First-principles data

Task: estimate the r2SCAN meta-GGA result for NiCu2 [Cmcm].
Answer: absorption cross section per unit volume of a small sphere in water from 400 to 700 nm 17 μm²/μm³ and absorption cross section per unit volume of a small sphere in water from 700 to 1350 nm 4.2 μm²/μm³

Task: estimate the r2SCAN meta-GGA result for Ag2ZnGeSe4 [I-4].
Answer: average electronic dielectric constant 8.37

Q: What does r2SCAN+U+rVV10 give for C4H6NiO6 [P2_1/c]?
A: The TN is 18 K, the TMF is 39 K and the Weiss temperature θW is -40 K.

Task: estimate the r2SCAN meta-GGA result for Ac2UAs2N2 [C2/m].
Answer: nitrogen 2p occupation number per atom 3.6 and nitrogen 2p band centre (filled states only, valence band top at zero) -3.04 eV

Q: What does HSE06 + SOC give for Al0.625Ga0.375N/In0.25Ga0.75N on GaN(0001) (remark: this method failed a lab check: barrier for holes)?
A: The VBO (Al0.625Ga0.375N − In0.25Ga0.75N) is -0.642 eV.

Task: estimate the r2SCAN+rVV10 result for Rb3Re2NCl10 [I4/mmm].
Answer: Bader partial charge averaged over Rb sites 0.88 e, Bader partial charge averaged over Re sites 2.04 e, Bader partial charge averaged over N sites -0.89 e and Bader partial charge averaged over Cl sites -0.58 e

Q: What does r2SCAN meta-GGA give for Na3SbO3 [I-43m]?
A: The antimony 5s occupation number per atom is 1.3, the antimony 5s band centre (filled states only, valence band top at zero) is -6.18 eV, the antimony 5p occupation number per atom is 1.8, the antimony 5p band centre (filled states only, valence band top at zero) is -3.08 eV, the oxygen 2p occupation number per atom is 5.2 and the oxygen 2p band centre (filled states only, valence band top at zero) is -2.08 eV.

Task: estimate the r2SCAN with HSE06 band edges result for interstitial Na in KNa2O(OH) [I4mm].
Answer: (+1/0) CTL above the VBM 3.80 eV and (+1/0) CTL below the CBM 0.04 eV

Q: What does r2SCAN meta-GGA give for Ba4YBi3O12 [Im-3m]?
A: The D(EF) with spin-orbit interaction is 0.19 per eV per atom.

Task: estimate the r2SCAN meta-GGA result for K2Tl2SnO6 [C2/m].
Answer: Bader partial charge averaged over K sites 0.85 e, Bader partial charge averaged over Tl sites 1.54 e, Bader partial charge averaged over Sn sites 2.47 e and Bader partial charge averaged over O sites -1.21 e

Q: What does r2SCAN meta-GGA give for Sr2In5Sn4 [C2/m]?
A: The formation energy from the elements is -0.3 eV atom⁻¹.

Q: What does DFT-LDA give for a sheet of RhBr3 [C2/m] (thickness 1 layer)?
A: The surface ionization energy is 6.1 eV.

Q: What does DFT (PBEsol) give for HfGeTe (100) [P4/nmm] (5.8 Å thin film)?
A: The surface energy is 1.4 J/m².

Q: What does r2SCAN+D3(BJ) give for La2Sc2InN5 [R3m]?
A: The formation energy from the elements is -1.4 eV atom⁻¹.

Task: estimate the PET-OMAD-S (machine-learned potential) result for Al3N2As [Cmc2_1] (+0.75% equibiaxial strain in (001)).
Answer: elastic strain energy 1.415 meV atom⁻¹ and average in-plane stress (tensile positive) 2.221 GPa

Task: estimate the r2SCAN+rVV10 result for CsNaThCl6 [P-31c].
Answer: nearest-neighbour Th–Cl distance 2.69 angstrom, nearest-neighbour Na–Cl distance 2.78 angstrom and nearest-neighbour Cs–Cl distance 3.44 angstrom

Task: estimate the r2SCAN meta-GGA result for La3Y7 [C2/m].
Answer: second-order elastic constant C11 70.0 GPa, second-order elastic constant C12 21.0 GPa, second-order elastic constant C13 12.0 GPa, second-order elastic constant C22 69.3 GPa, second-order elastic constant C23 9.0 GPa and second-order elastic constant C33 68.0 GPa

Task: estimate the r2SCAN meta-GGA result for Zn3BeS4 [R3m] (remark: signs depend on the cell's orientation).
Answer: ionic contribution to the Pockels coefficient r33 0.23 pm/V, ionic contribution to the Pockels coefficient r22 0.08 pm/V, ionic contribution to the Pockels coefficient r51 -0.08 pm/V and ionic contribution to the Pockels coefficient r13 -0.04 pm/V

Q: What does r2SCAN meta-GGA give for La3Cu4Ga4 [Immm]?
A: The V/N is 21 A^3/atom.

Q: What does r2SCAN meta-GGA give for La3Ru [Pnma]?
A: The root-mean-square displacement of La along one axis at 0 K is 0.044 angstrom and the root-mean-square displacement of Ru along one axis at 0 K is 0.052 angstrom.

Q: What does r2SCAN + SOC give for holes in Hg3BeSe4 [I-42m] (remark: The undoped crystal's own electrons and holes change the coefficient by 10 μV/K or more up to 10¹⁹ per cm³ at 600 K and up to 10¹⁹ at 900 K, and the second set's often at heavier doping and lower temperature too. Those values, of which some even have their sign reversed, hang on the gap, and on giving electrons and holes the same relaxation time. r2SCAN usually makes a gap too narrow. HSE06 gives these bands a gap of 0.71 eV)?
A: The Seebeck coefficient at 900 K and a carrier concentration of 1e+18 cm⁻³ is -117 uV/K, the Seebeck coefficient at 900 K and a carrier concentration of 1e+19 cm⁻³ is 115 uV/K, the Seebeck coefficient at 900 K and a carrier concentration of 1e+20 cm⁻³ is 288 uV/K and the Seebeck coefficient at 900 K and a carrier concentration of 1e+21 cm⁻³ is 141 uV/K.

Task: estimate the PET-OMat-S (machine-learned potential) result for V2In [I4/mmm].
Answer: formation energy from the elements 0.1 eV atom⁻¹

Q: What does r2SCAN + SOC give for Tl2Zn(H2P2O7)2·2H2O [P-1]?
A: The SOC-induced valence-band spin splitting is 0.00 meV, the k-linear spin-splitting coefficient of the valence band is 0.00 eV Å, the conduction-band spin splitting is 0.00 meV and the linear spin-splitting coefficient of the conduction band is 0.00 eV Å.

Task: estimate the r2SCAN meta-GGA result for BaSc2Si3O10 [P2_1/m] (for T = 300 K).
Answer: κL along a 4.4 W/(m K), κL along b 3.5 W/(m K) and lattice thermal conductivity κl in the c direction 4.8 W/(m K)

Experimentally, NaSb (P21/c) has a formation enthalpy of -0.343 eV per atom (at 298 K).
Q: What does revPBE give for NaSb [P2_1/c]?
A: The formation energy from the elements is -0.3 eV atom⁻¹.

Task: estimate the r2SCAN meta-GGA result for Sr2NiCuGe4 [Amm2].
Answer: λ at the reflectance dip 530 nm and reflectivity at the bottom of the spectral dip 38 %

Q: What does r2SCAN meta-GGA give for Pt4SeS3 [P-4m2]?
A: The ratio of bulk to shear moduli (K/G) is 4.22, the longitudinal wave speed cL is 4.20 km/s, the transverse sound velocity is 1.78 km/s, the mean sound speed is 2.01 km/s, the Debye temperature θD is 223 K and the theoretical minimum κL is 0.60 W/(m K).

Q: What does r2SCAN meta-GGA give for Ta3In [P4/mmm] (+2.4% uniaxial strain parallel to [001])?
A: The density of states within about 0.2 eV of the Fermi energy is 0.517 states/eV per atom, the average vF is 4.080 10⁵ m/s, the intraband plasma frequency ωp (isotropic average) is 3.957 eV, the basal-plane Drude plasma energy ħω_p is 4.472 eV, the free-carrier plasma energy in the c direction is 2.642 eV and the orientation-averaged ρλ product is 16.30 10⁻¹⁶ Ω m².

Q: What does r2SCAN meta-GGA give for Ni12IrGe3 [P4/mmm]?
A: The Ni 3d PDOS at EF (states/eV/Ni atom) is 0.91, the Ir 5d PDOS at EF (states/eV/Ir atom) is 1.04, the Ge 4s PDOS at EF (states/eV/Ge atom) is 0.031 and the Ge 4p PDOS at EF (states/eV/Ge atom) is 0.17.

Q: What does r2SCAN meta-GGA give for K3F2Br (100) [Immm] (8.5 Å thin film)?
A: The CBM depth below vacuum is 0.9 eV.

Task: estimate the HSE06 hybrid DFT result for wurtz-stannite Li2CdSiS4 (120) (Li termination above S, Cd, half a plane of S and S, from the bulk band edges).
Answer: surface ionization energy 6.6 eV

Q: What does r2SCAN meta-GGA give for SrGdF5 [C2/c]?
A: The nearest-neighbour Gd–F distance is 2.29 angstrom and the nearest-neighbour Sr–F distance is 2.53 angstrom.